DFT results

Q: What does hybrid DFT (HSE06) give for Sr2YUS6 (P21/c)?
A: The calculated electronic band gap is 2.65 eV.

Q: What does hybrid DFT (HSE06) give for LiVS2 (C2/m)?
A: The calculated electronic band gap is 1.75 eV.

Task: estimate the hybrid DFT (HSE06) result for Zn3SnS4 (P4/mmm).
Answer: calculated electronic band gap 0.00 eV

Q: What does hybrid DFT (HSE06) give for KInS2 (C2/c)?
A: The calculated electronic band gap is 3.22 eV.

Q: What does hybrid DFT (HSE06) give for Zr3N4 (Pnma)?
A: The calculated electronic band gap is 2.01 eV.
Experiment gives Zr3N4 (Pnma) a band gap of 1.8 eV (optical absorption).

Task: estimate the DFT (PBEsol) result for the (10-10) surface of LaAu2ZnGa2 (P-3m1) (11.4 Å film).
Answer: calculated electronic band gap 0.00 eV

Task: estimate the r2SCAN+rVV10 result for C8H4ClNO2Te (P21/c).
Answer: calculated electronic band gap 1.00 eV

Q: What does hybrid DFT (HSE06) give for AcGa3(BO3)4 (R32)?
A: The calculated electronic band gap is 6.24 eV.

Task: estimate the MS2 result for K2NaSb (F-43m).
Answer: calculated electronic band gap 1.22 eV

Task: estimate the optB88-vdW result for LuCuO2 (P63/mmc) (-1.5% biaxial strain in the (10-10) plane, other dimensions held).
Answer: calculated electronic band gap 2.53 eV

Task: estimate the hybrid DFT (HSE06) result for MgZrS3 (P21/m).
Answer: calculated electronic band gap 1.89 eV

Task: estimate the DFT-LDA result for MoNb2CN2 (I4/mmm).
Answer: calculated electronic band gap 0.00 eV